First-principles data

* monoclinic NbCrCa2O6 (010) surface in P21/c, top layer 2 O, then Ca, from the bulk band edges: r²SCAN+U CBM depth below vacuum 3.36 eV
* melt-quenched amorphous Ga40O60, Te incorporated on the Ga site (Te_Ga), mean over sites: r²SCAN (remark: the same calculation in HSE06 failed its lab check; a learned potential made the glass) charge-state transition level (2+/3+) referenced to the VBM 1.17 eV, charge-state transition level (+/2+) referenced to the VBM 0.40 eV, charge-state transition level (0/+) referenced to the VBM 3.19 eV, charge-state transition level (+/3+) referenced to the VBM 0.78 eV
* W2Fe3Al2 in R3m: r²SCAN energy above the convex hull 201 meV per atom, cohesive energy E_c 5.27 eV atom⁻¹, density 10.52 g/cm³, heat of formation with spin-orbit effects included 0.042 eV atom⁻¹
* orthorhombic Al2Zn3Sr in Cmcm: r²SCAN width of the photon-energy range with hyperbolic dispersion 0.00 eV, average interband contribution to Im(ε) in the 800–2500 nm range 43
* triclinic Mn3Li2F8 in P-1: spin-polarised G0W0@HSE06 HSE06+G0W0 offset of the lowest empty d level above the conduction band minimum 2.53 eV
* cubic MgBa2TeO6 (111) surface in Fm-3m, top layer a half layer of Mg, then BaO3: r²SCAN occupied surface-state level above the bulk VBM 0.17 eV, average surface stress (f_xx + f_yy)/2 (positive in tension) -0.9 N/m
* tetragonal InTlK2Te4 in I-42m: r²SCAN+rVV10 indium 5s band centre (filled states only, valence band top at zero) -5.41 eV, indium 5p occupation number per atom 1.7, tellurium 5s occupation number per atom 1.8, tellurium 5s band centre (filled states only, valence band top at zero) -10.22 eV, tellurium 5p occupation number per atom 4.6, tellurium 5p band centre (filled states only, valence band top at zero) -1.50 eV
* trigonal MgCaBaF6 in P-31c: r²SCAN theoretical E_g^dir 7.53 eV
* monoclinic V4Ba3O13 in C2/c: HSE total (electronic + ionic) dielectric constant 10.4 [expt.: static permittivity = 9.6 (polycrystal, microwave dielectric measurement)]
* tetragonal Nb2VCN2 in I4/mmm: PET-MAD-S 1.6 (machine-learned potential) C44 74.37 GPa, Poisson's ratio (Voigt–Reuss–Hill average) 0.314, longitudinal wave speed c_L in a polycrystal 7.361 km s⁻¹, isotropic aggregate V_S 3.835 km s⁻¹, Debye temperature Θ_D from the average sound velocity 584.2 K
* orthorhombic TiBaO3 in Amm2: PBEsol+D3(BJ)-ATM electron band mass 0.63 mₑ [expt.: TiBaO3 (P4mm): electron mass = 6.5 m_e (n-type)]
* Hf4AuZnN2 in P-6m2, (11-20) surface, 6.4 Å film: r²SCAN average nearest-neighbor distance 2.258 angstrom, separation of the film's two opposite outermost atomic planes 5.276 angstrom, shortest nearest-neighbor distance 2.057 angstrom
* hexagonal Re(0001)/ferroelectric orthorhombic ZrO2(110) interface: r²SCAN+rVV10 with HSE06 band edges (remark: this method failed a lab check: a barrier's change between two metals on one substrate) n-type barrier height 1.79 eV, p-type barrier height 3.71 eV
* monoclinic Al6Ti2Si in C2/m: r²SCAN C44 94.3 GPa, C55 79.0 GPa, C66 75.6 GPa, C15 1.3 GPa, C25 -4.7 GPa, C35 15.8 GPa
* monoclinic DyNa3Cl6 in P21/c, Mg incorporated on the Dy sublattice (Mg_Dy): HSE (remark: 4f levels left out) charge-state transition level (-/+) referenced to the VBM 1.14 eV, charge-state transition level (-/+) under the CBM 5.62 eV
* rynersonite (Ta2CaO6): r²SCAN ΔH_f -3.29 eV atom⁻¹